DFT results

- PrNi5 (space group P6/mmm): BLYP (remark: 4f moments left out) spin magnetic moment of Ni 0.37 μB
- CaCu5-type LaNi5: r²SCAN+D4 spin magnetic moment of Ni 0.49 μB
- Ni2SiO4 (space group Fd-3m): B3LYP spin magnetic moment of Ni 1.69 μB; vs expt.: Ni2SiO4 (Pnma): ordered moment 2.08 μB (for Ni, the larger of two sites' moments, at 2 K, by neutron diffraction, on a powder)
- millerite (NiS) (space group R3m): B3LYP spin magnetic moment of Ni 1.15 μB; vs expt.: NiS (NiAs type, P63/mmc): ordered moment 1.66 μB (for Ni, 4.2 K, neutron diffraction)
- Heusler Ni2MnSn (space group Fm-3m): r2SCAN meta-GGA spin magnetic moment of Ni 0.29 μB, spin magnetic moment of Mn 3.84 μB
- CoLi3MnNiO6 (space group C2): r²SCAN+U spin magnetic moment of Ni 1.67 μB, spin magnetic moment of Mn 2.66 μB